First-principles data

When ZnMoN2 in R3m, #160 is calculated with r2SCAN, the V/N is 10 Å^3/atom.

When RbH2SI in Pmma, #51 is calculated with r2SCAN, the V/N is 33 Å^3/atom.

When Sr5V3O13 in P63/m, #176 is calculated with r2SCAN, the V/N is 16 Å^3/atom.

We ran r2SCAN on Y2Pd14B5 in I41/amd, #141 and found that its V/N is 14 Å^3/atom. Measurements on it find a volume of 14.13 Å³/atom (diffraction).

When ScGa5N6 in P3m1 is calculated with r2SCAN, the V/N is 12 Å^3/atom.

When Sc2S2O6ClF in Pm is calculated with SevenNet-l3i5+D3(BJ) (machine-learned potential), the V/N is 16 Å^3/atom.

We ran r2SCAN on Hf2TaB6 in P6/mmm, #191 and found that its V/N is 10 Å^3/atom.

We ran HSE06 on Tl3TeBr in C2/m, #12 and found that its V/N is 38 Å^3/atom.

We ran r2SCAN on Hf2Sc2IrNi2Zn in R-3m, #166 (2 + 2 superlattice) and found that its V/N is 17 Å^3/atom.

When Sr3CaS3O in Amm2, #38 is calculated with r2SCAN, the V/N is 25 Å^3/atom.

We ran r2SCAN+rVV10 on Y3AlC3 in Pmma and found that its V/N is 18 Å^3/atom.

We ran r2SCAN on CaNiAs2 in I-4m2 and found that its V/N is 19 Å^3/atom.